DFT results

Zn2Hg4S3Se3 [P3m1, #156], biaxially strained by -0.75% in the (0001) plane | GGA-PBEsol | calculated bandgap energy 0.00 eV
W6NbTa [Imm2, #44] | OFR2 | density of states N(E) averaged over approximately EF ± 0.2 eV 0.358 states/eV per atom
GaPd6La2 [C2/m, #12] | MACE-MPA-0 (machine-learned potential) | Hill shear modulus 31.49 GPa | VRH Young's modulus 85.43 GPa | highest Γ-point phonon frequency of the simulation cell 242.5 cm^-1 | Voigt-Reuss-Hill Poisson ratio ν_VRH 0.356 | longitudinal wave speed cL in a polycrystal 3.892 km/s | shear sound speed (polycrystalline) 1.839 km/s
InMgDy [P-62m, #189], holes | HSE | Seebeck coefficient α for a doping density of 1e+18/cm³ at room temperature -11 uV/K | Seebeck coefficient α for a doping density of 1e+19/cm³ at room temperature -11 uV/K | Seebeck coefficient α for a doping density of 1e+20/cm³ at room temperature -11 uV/K | Seebeck coefficient α for a doping density of 1e+21/cm³ at room temperature 15 uV/K
Mo3Te4 [R-3, #148] | r²SCAN | real part of the dielectric function at 633 nm 11 | Im(ε) at 633 nm 12
La6As2P3Te [C2/m, #12] | r²SCAN+rVV10 | bulk modulus B 74 GPa
Ni3TiTe4 [P-43m] | r²SCAN | density of electronic states at εF 0.79 per eV per atom
amorphous Zr–Ba–O–N (28.4 at.% Zr, 9.5 at.% Ba, 54.1 at.% O and 8.1 at.% N) | r²SCAN+rVV10 (remark: a learned potential made the glass) | dens. 5.41 g/cm³
TaNaOCl4 [C2, #5] | SevenNet-0+D3(BJ) (machine-learned potential) | wavenumber of the lowest-lying optical phonon at the Brillouin zone centre (negative if imaginary) 27.09 cm^-1
C6H6N4O2 [P-1] | HSE06+D3 | cell volume per atom 9.2 Å3/atom; vs observed: volume 9.31 Å³/atom (153 K, diffraction)
Ag6CaSr2 [P6/mmm, #191] | r²SCAN | daylight transmittance of a 10 nm film 41 % | bandwidth of hyperbolic dispersion 0.00 eV | mean imaginary dielectric constant ε₂ due to interband transitions at wavelengths of 800 to 2500 nm 16
IrLaAsF [P4/nmm, #129] | r²SCAN | average QTAIM charge of La 1.84 e | average QTAIM charge of Ir -0.60 e | average QTAIM charge of As -0.38 e | average QTAIM charge of F -0.85 e
CuNa4TeO6 [C2/c, #15] | r²SCAN+U | Cu-projected spin moment magnitude from a calculation with spin-orbit coupling 0.66 μ_B | total spin magnetization with SOC 1.00 μB per formula unit
Zr27O49 [P3m1, #156], biaxially strained by +0.8% in the (11-20) plane | HSE | calculated minimum direct energy gap 0.756 eV
Mn3GeO6 [R3, #146] | r²SCAN+U | bulk modulus B 181 GPa
TaAsO4 [P-1] | r²SCAN | position of the strongest infrared absorption band 557 cm^-1 | IIR of the strongest band 1226 km/mol | infrared intensity sum 8438 km/mol | frequency of the highest polar LO mode 944 cm^-1
CsTh2P3O12 [C2/c, #15], holes | r²SCAN + SOC | Seebeck coefficient α for a doping density of 1e+18/cm³ at 900 K 790 uV/K | Seebeck coefficient α for a doping density of 1e+19/cm³ at 900 K 591 uV/K | Seebeck coefficient α for a doping density of 1e+20/cm³ at 900 K 393 uV/K | Seebeck coefficient α for a doping density of 1e+21/cm³ at 900 K 198 uV/K
AlMn5 [Cmmm, #65] | Meep, on r²SCAN | extinction ratio of the wire grid at 365 nm 28.9 dB | wire-grid polarizer transmittance at 365 nm 66 %
Al2Rh13 [P-1, #2] | r²SCAN | ρλ along the worst axis 15.9 ×10⁻¹⁶ Ω m²
Sn2Ni [I4/mcm, #140] | GGA-PBEsol | E_f -0.19 eV atom⁻¹
AuCuTeSe3 [P21/m, #11] | r²SCAN | density of electronic states at εF 0.017 per eV per atom
Bi2SeS2 [Immm, #71] | r²SCAN + SOC (remark: The undoped crystal's own electrons and holes change the coefficient by 10 μV/K or more up to 10¹⁹ per cm³ at 600 K and up to 10²⁰ at 900 K, and the second set's often at heavier doping and lower temperature too. Those values, of which some even have their sign reversed, hang on the gap, and on giving electrons and holes the same relaxation time. r2SCAN usually makes a gap too narrow. HSE06 gives these bands a gap of 0.41 eV) | intrinsic thermopower at room temperature with a scattering rate proportional to the density of states -143 uV/K | intrinsic thermopower at 600 K with a scattering rate proportional to the density of states -148 uV/K | intrinsic thermopower at 900 K with a scattering rate proportional to the density of states -144 uV/K
Ga2CoF9(100) slab [C2/m, #12], outermost layer a half-occupied layer of F, subsurface Ga, from the bulk band edges | r²SCAN+U | E_vac − E_VBM 10.49 eV
InMgBr3 [Pnma, #62] | r²SCAN+rVV10 | number of electrons in occupied 5s states per In atom 1.9 | barycentre of the filled part of the In 5s band referenced to the valence band edge Ev -2.52 eV | number of electrons in occupied 5p states per In atom 0.9 | number of electrons in occupied 4p states per Br atom 5.6 | barycentre of the filled part of the Br 4p band referenced to the valence band edge Ev -2.85 eV
ZnAgPdBa [R3m, #160] | r²SCAN | density of states N(E) averaged over approximately EF ± 0.2 eV 0.375 states/eV per atom | average Fermi velocity 5.970 10⁵ m/s
RhTl2K3O6 [C2/m, #12] | r²SCAN | calculated min. direct gap 1.16 eV | calculated Eg (with SOC) 0.98 eV
CuGdS2 [P21/c, #14] | HSE | calculated min. direct gap 2.19 eV
RbRuF6 [R-3m] | r²SCAN + SOC | orbital magnetic moment of fluorine with spins along c 0.004 μ_B | F orbital magnetic moment (spin quantization axis along a) 0.004 μ_B
Sn2TaTi3(10-10) slab [P-3m1, #164], 8.1-Å-thick slab | r²SCAN+SOC | density of states N(E) averaged over approximately EF ± 0.2 eV 1.058 states/eV per atom
CeAsO4F [Pnma, #62] | r²SCAN | C44 28.6 GPa | C55 49.9 GPa | C66 17.5 GPa
K2TeOF4 [Cmcm, #63] | r²SCAN | electron effective mass along a 1.5 m0 | me*[010] 1.7 m0 | electron effective mass along the c axis 3.0 m0
AlGaCa2O5 [Ima2, #46] | r²SCAN | electron Fröhlich coupling constant 1.97 | binding energy of the electron polaron 149 meV | m*_pol (electron) 0.67 m0 | mean polar LO phonon energy 74 meV